Computed values

With hybrid DFT (HSE06), we obtain for Rb₂Al₂As₂O₇ (P-3m1, no. 164) a calculated minimum direct band gap of 5.70 eV.

With hybrid DFT (HSE06), we obtain for Y2OS2 (P21/c) a calculated minimum direct band gap of 3.68 eV.

With hybrid DFT (HSE06), we obtain for Rb₂SiBr₆ (Fm-3m, no. 225) a calculated minimum direct band gap of 2.50 eV.

Calculations on Li6YScO6 (R3) with hybrid DFT (HSE06) yield a calculated minimum direct band gap of 6.66 eV.

With DFT (r2SCAN), we obtain for PtAuF₆ (P-1, no. 2) a calculated minimum direct band gap of 0.96 eV.

Calculations on Li₂TaNbO₆ (R3, no. 146) with hybrid DFT (HSE06) yield a calculated minimum direct band gap of 5.72 eV.

Calculations on Cs₂SbBrCl₅ (I4₁/amd, no. 141) with HSEsol yield a calculated minimum direct band gap of 0.73 eV, a mass per unit volume of 3.70 g cm⁻³ and a decomposition energy (negative if stable) of 2 meV/atom.

With hybrid DFT (HSE06), we obtain for K₂NaZn₃P₃ (P-6m2, no. 187) a calculated minimum direct band gap of 1.55 eV.

In the lab, MgP4 (P21/c) shows a density of 2.56 g/cm³ (CdP4 type, powder, directly measured density). Calculations on MgP₄ (P2₁/c, no. 14) with r2SCANh yield a calculated minimum direct band gap of 1.38 eV, a mass per unit volume of 2.51 g cm⁻³ and a decomposition energy (negative if stable) of -113 meV/atom.

With hybrid DFT (HSE06), we obtain for Rb2BaPuO6 (R-3) a calculated minimum direct band gap of 2.49 eV.

With HSE06+D3, we obtain for ScAlSe3 (Ama2) a calculated minimum direct band gap of 2.32 eV, a mass per unit volume of 4.13 g cm⁻³ and a decomposition energy (negative if stable) of 47 meV/atom.

With r2SCAN+rVV10, we obtain for Tl₂ZnBr₄ (Pnma, no. 62) a calculated minimum direct band gap of 4.02 eV.

As measured, MgSnN2 (alloy, Fm-3m) has a band gap of 2.3 eV. Calculations on MgSnN₂ (Pmc2₁, no. 26) with r2SCAN+rVV10 yield a calculated minimum direct band gap of 1.42 eV.

Calculations on Zr₃Pd₄Bi₄ (Amm2, no. 38) with hybrid DFT (HSE06) yield a calculated minimum direct band gap of 0.91 eV.

When HgI2 (tetragonal, P42/nmc) is measured, the band gap is 2.13 eV (300 K, direct) and the density is 6.364 g/cm³ (X-ray density). With HSE06+D3, we obtain for HgI₂ (I-42d, no. 122) a calculated minimum direct band gap of 2.36 eV, a mass per unit volume of 6.57 g cm⁻³ and a decomposition energy (negative if stable) of -73 meV/atom.

With hybrid DFT (HSE06), we obtain for K2PoO3 (Cm) a calculated minimum direct band gap of 4.56 eV, a mass per unit volume of 4.71 g cm⁻³ and a decomposition energy (negative if stable) of 20 meV/atom.

Calculations on CsKIBr (C2/m, no. 12) with DFT (PBE) yield a calculated minimum direct band gap of 3.72 eV.

Calculations on NaNi₂CoO₆ (C2/m, no. 12) with hybrid DFT (HSE06) yield a calculated minimum direct band gap of 2.65 eV.

When MnO2 (pyrolusite, P42/mnm) is measured, the band gap is 0.25 eV. Calculations on MnO2 (P2/m) with r2SCAN+U yield a calculated minimum direct band gap of 1.41 eV.

With DFT (PBE), we obtain for Ge3As4O12 (R3) a calculated minimum direct band gap of 4.15 eV.

Calculations on CsAlF₄ (P-62m, no. 189) with hybrid DFT (HSE06) yield a calculated minimum direct band gap of 9.38 eV.

Calculations on LiGeBO3 (P-1) with hybrid DFT (HSE06) yield a calculated minimum direct band gap of 4.30 eV.

Calculations on Hf(TeO3)F2 (P-1) with r2SCAN+rVV10 yield a calculated minimum direct band gap of 4.65 eV.

In the lab, MnTe (zincblende, F-43m) shows a band gap of 3.18 eV (film, 10 K). With hybrid DFT (HSE06), we obtain for zinc-blende MnTe a calculated minimum direct band gap of 2.79 eV.